First-principles data

Al1 In1 S2 Se1 [Cmc2₁, no. 36] by r2SCAN+rVV10 -> elastic constant C44 10.9 GPa, elastic constant C55 28.1 GPa, elastic constant C66 12.7 GPa
Ba1 Bi1 Cd1 P1 Sr1(110) surface [Cmc2₁, no. 36], film thickness 13.3 Å by DFT-PBEsol -> surface electron affinity χ 2.27 eV
In5 Na1 S8 [F-43m, no. 216] by r2SCAN + spin-orbit coupling -> valence-band spin-splitting energy 1 meV, spin-orbit-induced spin splitting in the conduction band 0.00 meV
hexagonal perovskite Ba₅Ta₄O₁₅, substitutional tungsten on the tantalum site, Wyck. 2c, x/a = 0, y/b = 0, z/c = 0.31 by DD-RSH-CAM (remark: further charges may be stable) -> (+/0) thermodynamic transition level above the valence band edge 4.55 eV, (+/0) thermodynamic transition level below the conduction band edge 1.08 eV
Cu1 Ni2 Sb1 [I4/mmm, no. 139] by DFT-r2SCAN -> partial DOS of Ni 3d states at EF per eV and Ni atom 0.54, partial DOS of Cu 3d states at EF per eV and Cu atom 0.12, partial DOS of Sb 5s states at EF per eV and Sb atom 0.058, partial DOS of Sb 5p states at EF per eV and Sb atom 0.37
Ba3 Np1 S6 [R-3c, no. 167] by r2SCAN+rVV10 -> Np-projected spin moment magnitude from a calculation with spin-orbit coupling 1.45 μB
Au3 Ca1 Y2 [P4/mmm, no. 123] by DFT-r2SCAN -> DOS at EF with SOC 0.50 per eV per atom
Au2 Ba2 Zn1 [C2/m, no. 12] by DFT-r2SCAN -> volume 30.5 Å3/atom
chalcopyrite-type ZnSnP₂, phosphorus-on-zinc antisite by r2SCAN with HSE06 band edges -> (3+/2+) thermodynamic transition level above the valence band edge 0.23 eV, (3+/2+) thermodynamic transition level below the conduction band edge 1.44 eV, (2+/+) thermodynamic transition level above the valence band edge 0.55 eV, (2+/+) thermodynamic transition level below the conduction band edge 1.12 eV, (+/0) thermodynamic transition level above the valence band edge 1.00 eV, (+/0) thermodynamic transition level below the conduction band edge 0.68 eV
H2 Hf1 S1 [Pmn2₁, no. 31], in the unit cell of HfSeH₂ by GW (G₀W₀@HSE06) -> computed Eg^dir 1.210 eV
Ag1 Ge1 Rh1 S4 [Imma, no. 74] by DFT-PBEsol -> heat of formation -0.47 eV per atom
Sc2AgS [Cmcm] by DFT-r2SCAN (remark: metallic, and in good metals electrons carry most of the heat) -> K/G 2.70, longitudinal wave velocity 5.33 km/s, shear-wave speed cs 2.65 km/s, vm 2.98 km/s, θ_Debye 331 K, κph,min 0.82 W/m-K
Cs3 Te6 U2 Y1 [C2/m, no. 12] by r2SCAN+rVV10 -> cesium 5p occupation number per atom 6.0, centre of gravity of the occupied Cs 5p states with respect to the top of the valence band -9.82 eV, yttrium 4d occupation number per atom 1.8, uranium 6d occupation number per atom 1.9, uranium 5f occupation number per atom 3.2, centre of gravity of the occupied U 5f states with respect to the top of the valence band -0.19 eV
calcium sulfide (100) [Fm-3m] on beryllium telluride (100) [F-43m] by r2SCAN+rVV10 with HSE06 band edges -> valence band offset of CaS with respect to BeTe -2.00 eV, conduction band offset of CaS with respect to BeTe -0.991 eV
Al2 Ca3 O6 [R-3, no. 148] by r2SCAN+rVV10 -> volume 13.5 Å3/atom; vs observed: Al2 Ca3 O6 (Pm-3m): volume 13.43 Å³/atom (diffraction)
LaPb₃ (111) [Pm-3m]/germanium (111) [Fd-3m] contact by r2SCAN+rVV10 with HSE06 band edges (remark: this method failed a lab check: a barrier's change between two metals on one substrate) -> n-SBH 0.541 eV, p-SBH 0.130 eV
Ho2 Ni1 Si1 [Amm2, no. 38] by PBEsol with the coupling to phonons -> Sommerfeld coefficient 8.45 mJ/(mol K²)
Pnnm OsP2(101) on F-43m TiPtGe(100) by r2SCAN+rVV10 with HSE06 band edges -> valence band offset of OsP₂ with respect to TiPtGe -0.16 eV, conduction band offset of OsP₂ with respect to TiPtGe -0.28 eV
Pt7 W1 [I4/mmm, no. 139] by vdW-DF3-opt1 -> electronic density of states near the Fermi level (within about 0.2 eV) 1.049 states/eV per atom
Ga3 Pd2 Rh1 Sc3 [P-62m, no. 189], neutral rhodium-on-scandium antisite, 27 atoms per supercell, pure elements as reference by SevenNet-0 (machine-learned potential) -> defect formation enthalpy ΔHf 1.14 eV
LaNiPtSb2 [P4/nmm] by DFT-r2SCAN -> Ni quadrupolar coupling magnitude 0.800 MHz, highest-frequency Ni NQR line 0.400 MHz
V₈N (100) [P4₂/mnm] on Ba₂PdF₆ (100) [Cmce] by r2SCAN+rVV10 -> shortest film–substrate distance 1.88 Å
Br4 In1 Na1 [P2₁2₁2₁, no. 19] by r2SCAN+rVV10 -> In quadrupolar coupling magnitude 50.3 MHz, highest-frequency In NQR line 7.98 MHz
Ag1 Cu1 S1 [Pnma, no. 62], copper interstitial, in the growth limit that most favours this defect by r2SCAN with HSE06 band edges -> energy of formation for net charge +1 with the electron chemical potential at the VBM 0.18 eV, energy of formation for net charge 0 with the electron chemical potential at the VBM 1.31 eV, energy of formation for net charge -1 with the electron chemical potential at the VBM 2.75 eV